- C2O3F2 (P212121, Z = 8, diffraction): unit-cell volume (experimental) 743 Å³
- ZnCr2S4 (cubic spinel, Fd-3m, 56 atoms per cell, powder, 300 K, X-ray diffraction): unit-cell volume (experimental) 995 Å³
- Fe3Al2(SiO4)3 (Ia-3d, Z = 8, 294.7 K, X-ray powder diffraction at 21.5 °C): unit-cell volume (experimental) 1530 Å³
- SmCd (Pm-3m, Z = 1, diffraction): unit-cell volume (experimental) 54 Å³
- Rb2HfF6 (hexagonal, P-3m1, Z = 1, powder, X-ray diffraction card): unit-cell volume (experimental) 157 Å³
- Fe3Si (D0_3, Fm-3m, Z = 4): unit-cell volume (experimental) 181 Å³
- Eu2C(NO)2 (P-3m1, 7 atoms per cell, powder X-ray diffraction): unit-cell volume (experimental) 104 Å³
- ZrZn2 (Fd-3m, Z = 8, diffraction): unit-cell volume (experimental) 405 Å³
- AuBe (FeSi type (B20), P213, 8 atoms per cell): unit-cell volume (experimental) 102 Å³
- CuFeS2 (chalcopyrite, I-42d, Z = 4): unit-cell volume (experimental) 292 Å³
- Eu2PI (R-3m, hexagonal axes, 12 atoms per cell, diffraction): unit-cell volume (experimental) 396 Å³
- Ba2YCu3O7 (Pmmm, 13 atoms per cell, diffraction): unit-cell volume (experimental) 173 Å³